Simulation summary

Crystal & Symmetry & System & Theory & Remark & Result & observed \\
\hline
chalcopyrite copper gallium selenide & - & - & r²SCAN & - & calculated Kane parameter Ep for the transition across the lowest direct bandgap 2.17 eV & - \\
alpha-lead orthovanadate & C2, no. 5 & - & HSE & - & calculated smallest valence-to-conduction band gap at the same k-point 4.053 eV & - \\
Ca2HfP2Br2 & R-3m & - & r2SCAN+rVV10 & - & ρ 4.59 g/cm3; decomposition energy (negative if stable) 39 meV per atom; E_coh 4.81 eV per atom & - \\
cubic barium yttrium tantalate & Fm3̄m, no. 225 & - & r²SCAN & - & magnetic moment 0.00 μB/atom & - \\
cubic boron nitride & F4̄3m, no. 216 & -2% biaxial strain in the (111) plane & GGA-PBEsol & - & conduction-band effective mass 0.38 mₑ & - \\
tetragonal Br1 N3 Rb2 & I4/mcm, no. 140 & - & r²SCAN & - & highest zone-centre vibrational wavenumber excluding the longitudinal-optical (LO) shift 2115 cm⁻¹; Raman scattering efficiency of the strongest peak in the 120–400 cm⁻¹ range 216.5 10⁻⁹ per cm and steradian; total Raman scattering efficiency in the 120–400 cm⁻¹ range (excluding LO modes) 430.4 10⁻⁹ per cm and steradian; Raman area ratio A_peak/A_total (strongest peak within 120–400 cm⁻¹ over full spectrum) 43 % & - \\
triclinic LiOH·2H₂O & P1, no. 1 & - & r2SCAN+D4 & - & calculated bandgap 5.59 eV & - \\
La2YTaO7 & Cmmm & at 5 GPa & GGA-PBEsol & - & calculated smallest valence-to-conduction band gap at the same k-point 3.153 eV & - \\
hexagonal B4 Gd1 Sc1 & P6/mmm, no. 191 & - & r²SCAN & - & volume per atom 11.2 A^3/atom & - \\
tetragonal Ir1 La1 Si3 & I4mm, no. 107 & -1% biaxial strain in the (001) plane & GGA-PBEsol & - & volume per atom 17.5 A^3/atom & unstrained Ir1 La1 Si3 (I4mm): volume = 18.04 Å³/atom (diffraction) \\
rhombohedral manganese sesquioxide & R3̄, no. 148 & - & r2SCAN+U & - & calculated min. direct gap 1.42 eV & Mn2O3 (ζ, perovskite, P-1): band gap = 0.45 eV (direct) \\
orthorhombic Cs2 Te5 & Cmcm, no. 63 & - & r2SCAN+rVV10 & - & volume per atom 41.7 A^3/atom & - \\
Ta3CN & Cmcm & - & r2SCAN+rVV10 & - & ρ 15.55 g/cm3; decomposition energy (negative if stable) 278 meV per atom; E_coh 8.23 eV per atom; DOS at EF 0.34 per eV per atom & - \\
cubic Fe1 Gd1 H6 Mg1 & F4̄3m, no. 216 & - & r²SCAN & the magnetic order is undecided & magnetic moment 0.89 μB/atom & - \\
monoclinic As1 O2 Tl1 & Cc, no. 9 & - & HSE06+D3 & - & magnetic moment 0.00 μB/atom & - \\
tetragonal strontium ferrate(VI) & I4₁/a, no. 88 & - & r2SCAN+U & - & maximum on-site magnetic moment 1.43 μB; μ0M 0.00 T; energy of the lowest non-ferromagnetic order relative to the ferromagnetic state -7 meV per magnetic atom & - \\
tetragonal K1 O4 Ru1 Sr1 & P4/nmm, no. 129 & - & r2SCAN+rVV10 & - & maximum on-site magnetic moment 1.28 μB; μ0M 0.00 T; energy of the lowest non-ferromagnetic order relative to the ferromagnetic state -95 meV per magnetic atom & - \\
monoclinic B1 Mg2 O5 Sc1 & P2/m, no. 10 & - & r²SCAN & - & volume per atom 10.0 A^3/atom & - \\
hexagonal Sr1 Zn5 & P6/mmm, no. 191 & - & GGA-PBE & - & volume per atom 18.9 A^3/atom & Sr1 Zn5 (Pnma): volume = 19.59 Å³/atom (diffraction) \\
AuGa2 & Fm-3m & +3% biaxial strain in the (001) plane, other dimensions held & r²SCAN & - & basal-plane resistivity due to electron-phonon scattering at 300 K 11.65 μΩ cm; phonon contribution to the c-axis resistivity at 300 K 12.55 μΩ cm; electron-phonon interaction constant lambda 0.641; electron mean free path (EMFP) at 300 K 9.250 nm & unstrained AuGa2 (Fm-3m): resistivity = 13 μΩ cm (295 K, quoted from Jan et al.), resistivity = 12.9 μΩ cm (293 K, quoted from Jan and Pearson); unstrained AuGa2 (fluorite, Fm-3m): electron–phonon coupling constant = 0.442 (single crystal, by McMillan's formula, from measured Tc, assuming mu* = 0.1) \\
hexagonal Au2 In1 Sb1 & P6̄m2, no. 187 & - & GGA-PBE & - & density of states within about 0.2 eV of the Fermi energy 0.363 states/eV per atom; Fermi-surface average of vF 9.292 10⁵ m/s & - \\
rhombohedral Rb1 S2 Y1 & R3̄m, no. 166 & +1.6% biaxial strain in the (0001) plane & SevenNet-l3i5 (machine-learned potential) & - & volume per atom 28.4 A^3/atom & unstrained Rb1 S2 Y1 (R-3m): volume = 26.95 Å³/atom (302 K, diffraction) \\
hexagonal In1 Pd1 Tb1 & P6̄2m, no. 189 & - & a learned potential, quasi-harmonic to first order, on a structure that the potential relaxed and DFT didn't & - & average linear thermal expansion coefficient at 300 K (machine-learning potential) 11.4 10⁻⁶/K; mean αL (ML potential, 300–1000 K) 11.6 10⁻⁶/K; average Grüneisen parameter at 300 K from a machine-learning potential 1.78; thermal pressure coefficient at 300 K from a machine-learning potential 3.36 MPa/K; linear thermal expansion coefficient along the a axis at 300 K from a machine-learning potential 11.0 10⁻⁶/K; αb (300 K, MLIP) 11.0 10⁻⁶/K & - \\
tetragonal Ag2 Be1 S4 Si1 & I4̄, no. 82 & - & HSE & - & calculated min. direct gap 3.53 eV & - \\